Calculated properties

compound & space group & case & measured & theory & bulk modulus [GPa] \\
\hline
Heusler ZrCu$_2$Al & Fm$\bar{3}$m, No. 225 & - & - & SevenNet-l3i5 (machine-learned potential) & 134 \\
HfZr2NbN4 & P-6m2 & - & - & PET-MAD-S 1.6 (machine-learned potential) & 238 \\
NaCl-type sodium bromide & - & - & bulk modulus 19.6 GPa (298 K, compressibility) & PBE & 19 \\
L12 NbRh$_3$ & - & - & - & PBEsol & 283 \\
B2 AuZn & Pm-3m & - & bulk modulus 122 GPa (neutron scattering in a pressure cell) & PBEsol & 143 \\
AuSn$_3$ & Pm$\bar{3}$m, No. 221 & - & - & PBE & 60 \\
RuPtAgGa & F-43m & - & - & PET-OMAD-S (machine-learned potential) & 198 \\
Na2BeSi3 & Pmma & - & - & r2SCAN+rVV10 & 47 \\
LiBaAs & P63/mmc & - & - & LDA & 42 \\
KTaN$_2$ & P2$_1$2$_1$2$_1$, No. 19 & - & - & r2SCAN+rVV10 & 53 \\
TiAl3-type TaGa$_3$ & - & on the lattice of TaAl3 & - & r2SCAN & 138 \\
VRuP$_2$ & P$\bar{3}$m1, No. 164 & - & - & r2SCAN & 121 \\
hexagonal indium mononitride & - & +1.2% biaxial strain in the (0001) plane & InN (wurtzite, P63mc): bulk modulus 125.5 GPa (fitted with unusually high pressure derivative 12.7, angle-dispersive X-ray diffraction) & PBEsol & 127 \\
GdLuMn$_2$I & P6$_3$mc, No. 186 & - & - & r2SCAN+rVV10 & 48 \\
CaOsB & P6$_3$/mmc, No. 194 & - & - & r2SCAN & 124 \\
Mo$_4$SiP$_3$ & P$\bar{6}$m2, No. 187 & - & - & r2SCAN & 224 \\
LaWMo$_3$N$_5$ & Pmmm, No. 47 & - & - & r2SCAN & 248 \\
ZrRuPtSi$_2$ & I$\bar{4}$m2, No. 119 & - & - & PET-OMat-S (machine-learned potential) & 186 \\
CrV$_2$N$_3$ & R$\bar{3}$m, No. 166 & no spin & - & PBE & 335 \\
ordered Sn$_{0.25}$Si$_{0.75}$ & P3m1, No. 156 & -1.6% biaxial strain in the (0001) plane & - & PBEsol & 82 \\
fcc La & Fm-3m & - & bulk modulus 23.1 GPa (fcc) & PBEsol & 27 \\
NaYS2 & R-3m & - & - & PBE & 45 \\
YZnAl & P6$_3$/mmc, No. 194 & - & - & r2SCAN & 76 \\
FeB-type TiSi & Pnma & - & - & PBEsol & 156 \\